First-principles data

| Compound | Space group | System | Method | Remark | Result | experiment |
|---|---|---|---|---|---|---|
| defect chalcopyrite CdIn$_2$Se$_4$ | No. 82 | - | r2SCAN+rVV10 | - | volumetric mass density 5.46 g/cm3; energy relative to competing phases -25 meV/atom; cohesive energy (E$_{coh}$) 3.20 eV per atom | density = 5.54 g/cm³ (β) |
| cubic perovskite KTaO$_3$ | - | under biaxial strain of +2.4% in the (111) plane | DFT-PBEsol | - | calculated minimum direct band gap 2.452 eV | unstrained KTaO3 (Pm-3m): smallest direct gap = 4.35 eV (single crystal, spectroscopic ellipsometry) |
| Li$_2$Ga$_2$O(BO$_3$)$_2$ | No. 40 | - | DFT (r2SCAN) | - | formation energy -2.4 eV per atom | - |
| WTeSe | No. 6 | 2D sheet, 3 monolayers | PBE+D3(BJ) | - | cleaving energy 0.6 J/m2 | - |
| monoclinic Li$_2$ZrO$_3$ | - | - | r2SCAN+rVV10 | - | volumetric mass density 4.24 g/cm3; energy relative to competing phases -22 meV/atom; cohesive energy (E$_{coh}$) 5.96 eV per atom | density = 4.15 g/cm³ |
| Ge$_3$Si$_5$ | No. 156 | Ge$_{\mathrm{i}}^{×}$, simulation box of 32 atoms | DFT-PBEsol | - | maximum host-atom displacement Δr$_{max}$ 2.526 Å | - |
| Ca$_2$ZnAl$_3$ | No. 194 | - | DFT (r2SCAN) | - | volumetric mass density 3.02 g/cm3; energy relative to competing phases 25 meV/atom; cohesive energy (E$_{coh}$) 3.06 eV per atom; total DOS at the Fermi energy 0.59 per eV per atom | - |
| PbMgSe2 | R-3m | (11-20) surface, 4.1 Å film | DFT-PBEsol | - | conduction band minimum below the vacuum level 3.0 eV | - |
| CdGaAlTe$_4$ | No. 82 | - | r2SCAN+rVV10 | - | volumetric mass density 5.36 g/cm3; cohesive energy (E$_{coh}$) 3.07 eV per atom | - |
| BeBrCl | Cmmm | - | r2SCAN+rVV10 | - | formation energy -1.4 eV per atom | - |
| ScCd$_3$ | No. 194 | - | DFT (r2SCAN) | - | r2SCAN electron-phonon resistivity at 300 K in the lowest-resistivity direction 18.70 μΩ-cm; ratio of the largest to the smallest principal resistivity calculated with r2SCAN 1.02; phonon-limited resistivity at 77 K from the Ziman formula (r2SCAN) 3.53 μΩ-cm; r2SCAN relative temperature coefficient of the electron-phonon resistivity, d(ln ρ)/dT, at 300 K 0.351 % per K; electron transport lifetime τ$_{tr}$ at 300 K (Drude model, r2SCAN) 13.0 fs; ħω_p (r²SCAN) 4.47 eV | - |
| ThAlSiC2 | P3m1 | - | vdW-DF-cx | - | atomic volume 13 Å³/atom | - |
| KMoAsO$_6$ | No. 149 | gap: G0W0, wavelength: 589, thickness: 500 | r2SCAN with independent particles and G0W0's gap, where absorption reaches 1 per μm | by direct transitions alone, 0.44 eV above the indirect gap | photon energy at which the absorption coefficient reaches 1 μm⁻¹ 3.87 eV | - |
| InScN$_2$ | No. 160 | - | DFT-PBE | - | directionally averaged hole effective mass (harmonic mean) 0.929 mₑ | - |
| Hf$_2$VN$_3$ | No. 164 | at the lattice parameters of Hf$_2$ZrN$_3$ | DFT-PBE | - | electronic DOS in a window of about ±0.2 eV centered on the Fermi energy 0.535 states/eV per atom | - |
| NaZn4AsTe3 | P63mc | - | DFT (r2SCAN) | - | volumetric mass density 5.34 g/cm3; energy relative to competing phases 33 meV/atom; cohesive energy (E$_{coh}$) 2.38 eV per atom | - |